Crystal, Symmetry, System, Method, Remark, Result, measured
Ge/AlGaAs (12.5% Al) heterostructure (substrate: GaAs(110)), -, -, HSE06 + SOC, this method failed a lab check: barrier for electrons, electron barrier from the first layer into the second 0.055 eV, -
chalcopyrite CuGaTe2, "I-42d, tetragonal", "+3% [110] uniaxial strain, lateral dimensions fixed", PBEsol+D3(BJ), -, "energy relative to the unstrained cell 7.253 meV/atom; uniaxial stress, positive in tension 2.975 GPa", -
PtTe, "P63mc, hexagonal", -, DFT-PBEsol, -, resistivity at 300 K 24.7 μΩ cm, -
Sr2IrPdGa4, "Amm2, orthorhombic", -, DFT-r2SCAN, -, width of hyperbolic range 0.00 eV; mean interband ε2 from 800 to 2500 nm 34, -
Y1.25In0.75O3, Ia-3, random alloy, DFT-HSE06, -, calculated band gap 4.17 eV, -
Ba3OSe2, C2/c, -, r2SCAN and r2SCAN+rVV10, -, electronic permittivity 4.48; ionic permittivity 9.70; refractive index 2.12; birefringence 0.032; reflectance below the gap 0.128; electronic polarisability 25.0 Å³ per formula unit, -
Ti4PtBi2, "I4/mcm, tetragonal", -, DFT-r2SCAN, -, "sizes of spin moments (with spin-orbit coupling, Ti) 0.79 μB; net spin moment (with spin-orbit coupling) 4.05 μB per formula unit", -
CoPtPdSi3, "P4mm, tetragonal", under an applied pressure of 10 GPa, DFT-r2SCAN, -, density of states within about 0.2 eV of the Fermi level 0.439 states/eV per atom, -
Li3Ti3V5Co8Ge8, "R3m, rhombohedral", -, DFT-r2SCAN, -, density 6.98 g/cm³; cohesive energy 4.54 eV/atom, -
La6Sn2TeSe3, C2/m, -, DFT-HSE06, -, calculated band gap 0.00 eV, -
K2Mg3Cl8, "C2/m, monoclinic", temperature: 300 K, r2SCAN+rVV10, -, frequency below which heat is carried in 100 nm grains (50%) 48 cm-1; frequency below which heat is carried in 100 nm grains (90%) 150 cm-1, -
periclase (MgO), -, -, r2SCAN+D4, without LO-TO splitting, top optical phonon 405 cm⁻¹, "highest zone-centre phonon 396 cm⁻¹ (rocksalt, single crystal, 300 K, infrared spectroscopic ellipsometry)"
La3Ir4Zn7, "C2/m, monoclinic", -, DFT-r2SCAN, -, "electrons per atom (filled shells, Zn 3d) 10; band centre from the Fermi level (filled shells, Zn 3d) -7.40 eV", -
zinc-blende MgTe, -, -, r2SCAN+rVV10, -, shear modulus 13.2 GPa; Young's modulus 35.5 GPa; Poisson ratio 0.35; density 3.78 g/cm³; hydrostatic bulk modulus 38.5 GPa; universal anisotropy index 1.0, "MgTe (wurtzite, P63mc): density 3.85 g/cm³"
BaRhAl6, "P4/mmm, tetragonal", -, BLYP, -, density of states within about 0.2 eV of the Fermi level 0.388 states/eV per atom, -
Cu3FeIn2Te6, "P-4m2, tetragonal", -, r2SCAN+rVV10, -, volume 28.5 Å³ per atom, -
α-Th(110) on top of cubic LuNiSb(110), -, -, r2SCAN+rVV10, -, shortest distance across 2.80 Å; interface dipole -0.52 eV, -
La2ScRh4Si3, "P-4m2, tetragonal", -, DFT-r2SCAN, -, "electrons per atom (filled shells, Rh 4d) 8.4; band centre from the Fermi level (filled shells, Rh 4d) -2.96 eV; electrons per atom (filled shells, Si 3p) 2.8; band centre from the Fermi level (filled shells, Si 3p) -3.38 eV", -
NaCuO2, "Cmcm, orthorhombic", temperature: 300, r2SCAN+U, -, lattice thermal conductivity along c at 300 K by the Boltzmann equation in r2SCAN+U 4.12 W/(m K), -
MnCrVS4, "Cm, monoclinic", temperature: 600 K, DFT-r2SCAN, -, median free path (heat carriers) 9.4 nm; median speed (heat carriers) 3.2 km/s; median lifetime (heat carriers) 2.7 ps, -
La2Hf2O5S2, "I4/mmm, tetragonal", -, DFT-r2SCAN, -, r2SCAN gap without the coupling 2.66 eV, -
Hg2ZnS3, Cmc21, -, "r2SCAN, from the elastic constants", -, longitudinal sound speed of a polycrystal 3.72 km/s; shear sound speed of a polycrystal 1.75 km/s; Debye temperature from the elastic constants 203 K, -
K2CuVSe4, "Fddd, orthorhombic", hole carriers, HSE06 + SOC, -, Seebeck coefficient at 600 K (doping 1e+18 per cm³) 703 μV/K; Seebeck coefficient at 600 K (doping 1e+19 per cm³) 505 μV/K; Seebeck coefficient at 600 K (doping 1e+20 per cm³) 308 μV/K; Seebeck coefficient at 600 K (doping 1e+21 per cm³) 132 μV/K, -
Ga2AlP2Sb, "Cm, monoclinic", lattice fixed to that of Ga2AlP2As, DFT-HSE06, -, calculated smallest direct gap 1.283 eV, -
La5Pb3P, "P63/mcm, hexagonal", electrons in the conduction band, HSE06 + SOC, -, highest power factor over relaxation time (300 K) 13 ×10¹⁰ W/(m K² s); highest power factor over relaxation time (600 K) 13 ×10¹⁰ W/(m K² s); highest power factor over relaxation time (900 K) 13 ×10¹⁰ W/(m K² s), -
orthorhombic YF3, -, "diffusion of interstitial Zn, q = 0", RPA+ on HSE06's orbitals, this method missed its lab check, migration barrier (along [0 1 0]) 0.39 eV, -
CaP3, "C2/m, monoclinic", -, DFT-r2SCAN, -, lowest optical phonon at the zone centre (negative if imaginary) 66.07 cm⁻¹, -
Ni2BiS, "Pmma, orthorhombic", -, r2SCAN+rVV10, -, interband ε2 (3 eV) 10; interband ε2 (5 eV) 7.7, -
Pnma PtSi(101) on R-3m CsICl2(11-20), -, -, r2SCAN+rVV10, -, shortest distance across 2.21 Å; interface dipole 0.81 eV, -
NpPo, "R-3m, rhombohedral", -, r2SCAN+rVV10, -, plasma frequency 2.48 eV; rms Fermi velocity 2.97 ×10⁵ m/s; resistivity times mean free path 25.4 ×10⁻¹⁶ Ω m²; lowest plasma frequency 2.29 eV; highest plasma frequency 2.57 eV; resistivity times mean free path along best axis 24.5 ×10⁻¹⁶ Ω m², -
Sc5Ni2In4, "Pbam, orthorhombic", -, DFT-r2SCAN, -, volume 19.8 Å³ per atom, -
MgCu4Te2Se3, "P1, triclinic", -, PET-OMat-S (machine-learned potential), -, bulk modulus 56 GPa, -